DFT results

Calculations on Na_Ca (site 3 of 3) in breyite (CaSiO3) (#2) (1 out of 6) with DFT-PBEsol yield a substitution energy of 5.08 eV.

Calculations on a random alloy of Co0.5Ni1.5MnGa (Fm-3m) with DFT-r2SCAN yield an average Co–Mn nearest-neighbor distance of 2.49 Å, an average Co–Ga nearest-neighbor distance of 2.49 Å, an average Ni–Mn nearest-neighbor distance of 2.50 Å and an average Ni–Ga nearest-neighbor distance of 2.50 Å.

Calculations on C16H11BrO (Pc) with r²SCAN+rVV10 yield an average electron effective mass of 3.50 mₑ.

Calculations on MoCdTeO6 (#113) with r²SCAN and r²SCAN+rVV10 (remark: signs depend on the cell's orientation) yield an electro-optic coefficient r41 of -4.75 pm/V and an electro-optic coefficient r63 of -2.09 pm/V.

When Ga2Co3Y (P6/mmm) is measured, the volume is 15.18 Å³/atom (diffraction). With DFT-r2SCAN, we obtain for Ga2Co3Y (#65) a volume per atom of 15.0 Å3/atom.

With DFT-r2SCAN, we obtain for Zn5Fe2 (#127) an E_form of 0.02 eV/atom.

With DFT (LDA), we obtain for OsO2F4 (#169) ((0001) plane strained biaxially by +1.5%) an average electron effective mass of 3.59 mₑ.

With r²SCAN + spin-orbit coupling, we obtain for conduction-band electrons in ordered Sn0.8Ge0.2Te0.8Se0.2 (#160) (remark: The undoped crystal's own electrons and holes change the coefficient by 10 μV/K or more up to 10¹⁸ per cm³ at 300 K, up to 10¹⁹ at 600 K and up to 10²⁰ at 900 K, and the second set's often at heavier doping and lower temperature too. Those values hang on the gap, and on giving electrons and holes the same relaxation time. r2SCAN usually makes a gap too narrow. HSE06 gives these bands a gap of 0.17 eV) a thermopower S with 1e+18 carriers/cm³ at room temperature of -179 uV/K, a thermopower S with 1e+19 carriers/cm³ at room temperature of -204 uV/K and a thermopower S with 1e+20 carriers/cm³ at room temperature of -102 uV/K.

Calculations on Cu2Ba2F7 (#2) with r²SCAN+U yield a mean atoms-in-molecules (AIM) basin volume for Ba of 24.6 Å^3, a mean atoms-in-molecules (AIM) basin volume for Cu of 12.2 Å^3 and a mean atoms-in-molecules (AIM) basin volume for F of 15.6 Å^3.

Calculations on Sr3CaNi (Pm-3m) with DFT-r2SCAN yield a shortest Sr–Ni distance of 2.97 Å and a shortest Sr–Ca distance of 4.20 Å.

With r²SCAN + spin-orbit coupling, we obtain for BeMgSi2As4 (#82) a S (undoped, 900 K) of -199 uV/K.

Calculations on Na2HPO4 (#4) with DFT-r2SCAN yield a hole effective mass along the b axis of 9.5 mₑ, a mh* normal to the bc plane of 13 mₑ and a hole mass parallel to the c-axis of 34 mₑ.